Computed values

With DFT (PBEsol), we obtain for a La dopant on a Eu site (LaEu) in InPt4Eu (space group F-43m) (site fraction 1/4) a cell length a of 7.595 Å, a ⟨d⟩ from the doped site to its 16 NNs of 3.206 Å and an atomic volume change ΔΩ/Ω0 of 0.623 %.
Experimentally, NiY (Pnma) has a = 7.12 Å (single crystal, single-crystal rotation and Weissenberg X-ray photographs, on the paper's own axes). With rVV10, we obtain for FeB-type NiY a cell length a of 7.115 Å, a lattice constant b of 4.195 Å and a lattice parameter c of 5.479 Å.
Calculations on Sn2LaCsO6 (space group P4/mmm) with DFT (r2SCAN) yield a cell length a of 4.123 Å, a lattice parameter c of 8.222 Å, a volumetric mass density of 7.190 g/cc and a mean nearest-neighbor separation of 2.217 Å.
Calculations on a Cu dopant on a Ta site (CuTa) in TaLaBa2O6 (space group R-3) (site fraction 1/4) with DFT (r2SCAN) yield a cell length a of 6.093 Å, a lattice parameter c of 14.77 Å, a ⟨d⟩ from the doped site to its 6 NNs of 1.925 Å and an atomic volume change ΔΩ/Ω0 of -2.289 %.
Calculations on a Sb dopant on a S site (SbS) (site 2 of 6) in WNbS3Se (space group P3m1) (site fraction 1/24) with r2SCAN+D3(BJ) yield a cell length a of 3.293 Å, a lattice parameter c of 25.02 Å, a ⟨d⟩ from the doped site to its 3 NNs of 2.738 Å and an atomic volume change ΔΩ/Ω0 of 1.592 %.
With DFT (r2SCAN), we obtain for Nb2WMoC4 (space group P3m1) a cell length a of 2.977 Å, a lattice parameter c of 11.41 Å, a volumetric mass density of 9.739 g/cc, a mean nearest-neighbor separation of 2.207 Å and a shortest interatomic contact of 2.178 Å.
With DFT (r2SCAN), we obtain for Hf4AuHgC2 (space group P-6m2) a cell length a of 3.287 Å, a lattice parameter c of 14.29 Å, a volumetric mass density of 14.10 g/cc and a mean nearest-neighbor separation of 2.452 Å.
With DFT (PBEsol), we obtain for PdCr2Te6 (space group P-31m) (under an applied pressure of 8 GPa) a cell length a of 6.448 Å, a lattice parameter c of 5.423 Å, a volumetric mass density of 8.301 g/cc, a mean nearest-neighbor separation of 2.601 Å, a shortest center-to-vertex distance in the Te coordination polyhedron of 2.592 Å and a d_max from Te to its first coordination shell of 2.668 Å.